DFT results

With PBEsol+DMFT, we obtain for a (10-10)-oriented film of FeGa2Al6 (approximately 12 Å thick, indexed in the unit cell of the ordered structure) a γ of 19.674 mJ/(mol K²).
With PBEsol, we obtain for Mg2CrSO8 [Amm2, No. 38] an ε∞ (isotropic average) of 3.190, a mean coefficient of linear thermal expansion at T = 300 K of 12.51 ×10⁻⁶ K⁻¹, a mode-averaged Grüneisen parameter at T = 300 K of 0.967, a Cp at 300 K of 205.3 J/(mol K), an absolute entropy at 298.15 K of 196.2 J/(mol K) and a long-wavelength index of refraction (isotropic average) of 1.786.
With r²SCAN, we obtain for SrMgSn [Pnma, No. 62] a hull distance of 0.0 meV per atom, an E_coh of 2.92 eV per atom, an electronic DOS g(EF) of 0.018 per eV per atom, a band value of the electronic specific heat coefficient of 0.12 mJ/(mol K²), a theoretical density of 4.31 g/cm^3 and a formation energy per atom including spin-orbit coupling of -0.669 eV per atom.
With PBEsol+DMFT, we obtain for Nb3CrAl2C2 [P3m1, No. 156] a γ of 7.984 mJ/(mol K²).
With r²SCAN, we obtain for NiC4N6 [P42/mnm, No. 136] an isochoric heat capacity CV at T = 50 K of 32 J/(mol K), an isochoric heat capacity CV at T = 100 K of 79 J/(mol K), an isochoric heat capacity CV at T = 200 K of 140 J/(mol K), an isochoric heat capacity CV at T = 298 K of 172 J/(mol K), an isochoric heat capacity CV at T = 600 K of 218 J/(mol K) and an isochoric heat capacity CV at T = 1000 K of 243 J/(mol K).
With PBEsol+DMFT, we obtain for Cr3Si-type V3Ge (ε_[110] = -1.5%, uniaxial) a γ of 21.828 mJ/(mol K²). As measured, V3Ge (Pm-3n) has a Sommerfeld coefficient of 32.32 mJ/(mol K²) (by relaxation calorimetry, on a polycrystal).
Calculations on Mg4NiPtS8 [C2/m, No. 12] (ε_[100] = -0.8%, uniaxial) with PBEsol+DMFT yield a γ of 9.14 mJ/(mol K²).
With r²SCAN, we obtain for YZrNi10 [Pmmm, No. 47] a hull distance of 15 meV per atom, an E_coh of 4.98 eV per atom, an electronic DOS g(EF) of 0.71 per eV per atom, a band value of the electronic specific heat coefficient of 20.0 mJ/(mol K²) and a theoretical density of 8.25 g/cm^3.
Calculations on Ca2CoTiO6 [P21/c, No. 14] with r²SCAN+U yield a S_vib(50 K) of 5 J/(mol K), a S_vib(100 K) of 32 J/(mol K), a S_vib(200 K) of 109 J/(mol K), a S_vib(298 K) of 178 J/(mol K), a S_vib(600 K) of 330 J/(mol K) and a S_vib(1000 K) of 451 J/(mol K).
Calculations on a-Ge45Te39Se16 (at.%) with r²SCAN+rVV10 (remark: a learned potential made the glass) yield a lattice vibrational entropy at 300 K of 5.30 k_B per atom and an energy of zero-point motion of 22.5 meV per atom.
Calculations on CoZn6Pd [P4/mmm, No. 123] (under 10 GPa pressure) with PBEsol+DMFT yield a γ of 10.976 mJ/(mol K²).
With r²SCAN, we obtain for BaLaGa3O7 [Cmm2, No. 35] a S_vib(50 K) of 25 J/(mol K), a S_vib(100 K) of 83 J/(mol K), a S_vib(200 K) of 190 J/(mol K), a S_vib(298 K) of 275 J/(mol K), a S_vib(600 K) of 457 J/(mol K) and a S_vib(1000 K) of 604 J/(mol K).
Calculations on Sr2ZnScO5 [Cmc21, No. 36] with r²SCAN yield an isochoric heat capacity CV at T = 50 K of 33.3 J/(mol K), an isochoric heat capacity CV at T = 100 K of 90.9 J/(mol K), an isochoric heat capacity CV at T = 200 K of 162.9 J/(mol K), an isochoric heat capacity CV at T = 298 K of 191.7 J/(mol K), an isochoric heat capacity CV at T = 600 K of 215.1 J/(mol K) and an isochoric heat capacity CV at T = 1000 K of 221.4 J/(mol K).
Calculations on Hf6Pt7Al16 [Fm-3m, No. 225] with r²SCAN yield a S_vib(50 K) of 84 J/(mol K), a S_vib(100 K) of 270 J/(mol K), a S_vib(200 K) of 606 J/(mol K), a S_vib(298 K) of 853 J/(mol K), a S_vib(600 K) of 1331 J/(mol K) and a S_vib(1000 K) of 1694 J/(mol K).
With PBEsol + spin-orbit coupling, we obtain for 4H-Au an EPC constant λ of 0.22, a relative contribution of the three lowest phonon branches to λ of 32 %, a superconducting Tc of 0.00 K, an anisotropic Tc of 0.00 K, a Sommerfeld constant γ including the electron-phonon factor (1 + λ) of 0.90 mJ/(K² mol of formula units) and a DOS at EF summed over both spin channels of 0.31 per eV per atom. Experimentally, Au (Fm-3m) has an electron–phonon coupling constant of 0.13 (femtosecond pump-probe reflectivity) and a Sommerfeld coefficient of 0.729 mJ/(mol K²) (low-temperature specific heat).
Calculations on Nb3CuAl3Si2 [P-62m, No. 189] with r²SCAN yield a hull distance of 73 meV per atom, an E_coh of 5.27 eV per atom, an electronic DOS g(EF) of 0.51 per eV per atom, a band value of the electronic specific heat coefficient of 10.80 mJ/(mol K²) and a theoretical density of 5.97 g/cm^3.